tetragonal Ta2HgO6 (P42/mnm), +1.5% biaxial strain in the (001) plane by DFT-HSE06 -> cell parameter a 4.968 Å, unit-cell parameter c 9.429 Å, calculated density 9.396 g/cm³, ⟨d_NN⟩ 2.026 Å, smallest first-neighbour distance of tantalum 1.985 Å, longest Ta bond length in the first coordination shell 2.009 Å
triclinic C4H8N10O8 (P-1), +0.8% biaxial strain in the (010) plane by r2SCAN+D3(BJ) -> cell parameter a 5.812 Å, b-axis lattice constant 7.281 Å, unit-cell parameter c 8.247 Å, calculated density 1.881 g/cm³, ⟨d_NN⟩ 1.198 Å, smallest first-neighbour distance of carbon 1.312 Å [expt.: C4H8N10O8 (P-1): a = 5.769, b = 7.321, c = 8.406 Å (single crystal, 296 K, single-crystal X-ray diffraction, on the paper's own axes)]
rhombohedral Zn3Be2SSe4 (R3m), at 2 GPa by DFT-r2SCAN -> cell parameter a 3.791 Å, unit-cell parameter c 46.70 Å, calculated density 4.817 g/cm³, ⟨d_NN⟩ 2.281 Å, smallest first-neighbour distance of beryllium 2.204 Å, longest Be bond length in the first coordination shell 2.293 Å
orthorhombic Al2MnGe (Cmcm) by DFT-PBEsol -> cell parameter a 3.823 Å, b-axis lattice constant 7.662 Å, unit-cell parameter c 7.881 Å, calculated density 5.223 g/cm³, ⟨d_NN⟩ 2.479 Å, smallest first-neighbour distance of aluminum 2.568 Å
rhombohedral IrLa2Ba (R-3m) by DFT-r2SCAN -> cell parameter a 4.292 Å, unit-cell parameter c 31.15 Å, calculated density 6.089 g/cm³, ⟨d_NN⟩ 3.234 Å, smallest first-neighbour distance of iridium 2.881 Å, longest Ir bond length in the first coordination shell 2.881 Å
monoclinic Ni3Pt4CoSi4 (Pm), -1.5% biaxial strain in the (001) plane by DFT-r2SCAN -> cell parameter a 5.793 Å, b-axis lattice constant 3.621 Å, unit-cell parameter c 7.149 Å, calculated density 12.49 g/cm³, ⟨d_NN⟩ 2.311 Å, smallest first-neighbour distance of nickel 2.209 Å
scheelite-type NaIO4 by r2SCAN+rVV10 -> cell parameter a 5.265 Å, unit-cell parameter c 11.686 Å [expt.: a = 5.32, c = 11.93 Å (scheelite type)]
HfZrO (P21/c) by DFT-r2SCAN -> cell parameter a 5.557 Å, b-axis lattice constant 5.156 Å, unit-cell parameter c 6.520 Å
orthorhombic Cu3SbSe4 (Fmm2) by DFT-r2SCAN -> cell parameter a 8.005 Å, b-axis lattice constant 8.011 Å, unit-cell parameter c 11.30 Å, calculated density 5.758 g/cm³, ⟨d_NN⟩ 2.426 Å [expt.: Cu3SbSe4 (sphalerite): density = 6 g/cm³ (experimental)]
orthorhombic Sb2Se3 (Pnma), +2% uniaxial strain along [001] by HSE06+D3 -> cell parameter a 11.95 Å, b-axis lattice constant 3.949 Å, unit-cell parameter c 11.78 Å, calculated density 5.737 g/cm³, ⟨d_NN⟩ 2.617 Å, smallest first-neighbour distance of antimony 2.579 Å [expt.: Sb2Se3 (Pnma): a = 11.68 Å (300 K, on the paper's own axes); unstrained Sb2Se3 (Pnma): density = 5.81 g/cm³ (300 K)]
triclinic AlGa3P2SbAs (P1), at 2 GPa by DFT-HSE06 -> cell parameter a 7.641 Å, b-axis lattice constant 7.652 Å, unit-cell parameter c 7.953 Å, calculated density 4.595 g/cm³, ⟨d_NN⟩ 2.390 Å, smallest first-neighbour distance of phosphorus 2.338 Å
tetragonal NbHf4N4 (I4/m) by DFT-r2SCAN -> cell parameter a 7.050 Å, unit-cell parameter c 4.551 Å
tetragonal Ga4Mg2Ca (I4/mmm) by DFT-r2SCAN -> cell parameter a 7.003 Å, unit-cell parameter c 5.699 Å, calculated density 4.367 g/cm³, ⟨d_NN⟩ 2.789 Å
tetragonal GeS2 (I-42d), +3% biaxial strain in the (001) plane by DFT-HSE06 -> cell parameter a 5.904 Å, unit-cell parameter c 8.748 Å, calculated density 2.979 g/cm³, ⟨d_NN⟩ 2.228 Å, smallest first-neighbour distance of germanium 2.228 Å, longest Ge bond length in the first coordination shell 2.228 Å [expt.: unstrained GeS2 (I-42d): a = 5.48, c = 9.143 Å (diffraction); unstrained GeS2 (orthorhombic, Fdd2): density = 2.94 g/cm³ (single crystal)]
orthorhombic AlRhRuTi (Imm2) by DFT-r2SCAN -> cell parameter a 4.276 Å, b-axis lattice constant 4.277 Å, unit-cell parameter c 6.047 Å, calculated density 8.373 g/cm³, ⟨d_NN⟩ 2.618 Å, mean bond length at the Rh site for 8-fold coordination 2.619 Å
orthorhombic ordered Si0.5Ge0.125Sn0.375 (Pmm2) by DFT-r2SCAN -> cell parameter a 4.170 Å, b-axis lattice constant 8.249 Å, unit-cell parameter c 5.930 Å, calculated density 4.405 g/cm³, ⟨d_NN⟩ 2.489 Å, smallest first-neighbour distance of silicon 2.423 Å
In2S3, Br replacing S (Br_S) (site 3 of 3) in a sheet, 1 in 12 by DFT-r2SCAN -> cell parameter a 3.989 Å, b-axis lattice constant 6.479 Å, vertical height h between the lowest and highest atoms 7.535 Å, average bond length at the dopant site (3 nearest neighbors) 2.908 Å, ΔA_atom/A_atom 2.123 %
alpha-cristobalite GeO2, Ta replacing Ge (Ta_Ge), 1 in 8 by DFT-r2SCAN -> cell parameter a 5.146 Å, unit-cell parameter c 7.210 Å, average bond length at the dopant site (4 nearest neighbors) 1.850 Å, volume change per atom 8.092 %
cubic CaB6 (Pm-3m) by r2SCAN+D4 -> cell parameter a 4.125 Å [expt.: a = 4.153 Å (CaB6 type)]
tetragonal Ru2YGeP (I4mm) by DFT-r2SCAN -> cell parameter a 4.125 Å, unit-cell parameter c 9.727 Å, calculated density 7.918 g/cm³, ⟨d_NN⟩ 2.500 Å
monoclinic Al2Ga3ScN6 (P2) by DFT-r2SCAN -> cell parameter a 4.497 Å, b-axis lattice constant 4.531 Å, unit-cell parameter c 7.175 Å, calculated density 4.690 g/cm³, ⟨d_NN⟩ 1.930 Å, mean bond length at the Sc site for 4-fold coordination 2.065 Å
tetragonal NiPd2CoFe4 (I4/mmm), +2.4% biaxial strain in the (001) plane by DFT-PBEsol -> cell parameter a 5.273 Å, unit-cell parameter c 7.057 Å, calculated density 9.376 g/cm³, ⟨d_NN⟩ 2.567 Å, smallest first-neighbour distance of palladium 2.567 Å, longest Pd bond length in the first coordination shell 2.636 Å
X2-Y2SiO5 (C2/c), +1% biaxial strain in the (001) plane by DFT-r2SCAN -> cell parameter a 14.59 Å, b-axis lattice constant 6.808 Å, unit-cell parameter c 10.39 Å, calculated density 4.361 g/cm³, ⟨d_NN⟩ 1.850 Å, smallest first-neighbour distance of yttrium 2.211 Å [expt.: Y2SiO5 (C2/c): a = 14.406, b = 6.728, c = 10.421 Å (diffraction, on the paper's own axes); unstrained Y2SiO5 (C2/c): density = 4.44 g/cm³ (single crystal, X-ray density, X-ray diffraction)]
tetragonal ordered In0.5Al0.5N (I-42d), -1% uniaxial strain along [001] by DFT-r2SCAN -> cell parameter a 4.726 Å, unit-cell parameter c 9.091 Å, calculated density 5.554 g/cm³, ⟨d_NN⟩ 1.962 Å, smallest first-neighbour distance of indium 2.164 Å, longest In bond length in the first coordination shell 2.164 Å